When hexagonal SnNiHo in P-62m is calculated with DFT-r2SCAN, the bulk modulus is 105 GPa.
When Sc3Ru3SiAs2 in P-62m is calculated with DFT-r2SCAN, the bulk modulus is 168 GPa.
We ran DFT-PBEsol on pyrochlore yttrium dititanate and found that its bulk modulus is 200 GPa. Measurements on it find a bulk modulus of 170.7 GPa (single crystal, resonant ultrasound spectroscopy).
When triclinic Zr15O32Te in P1 is calculated with DFT-r2SCAN, the bulk modulus is 193 GPa.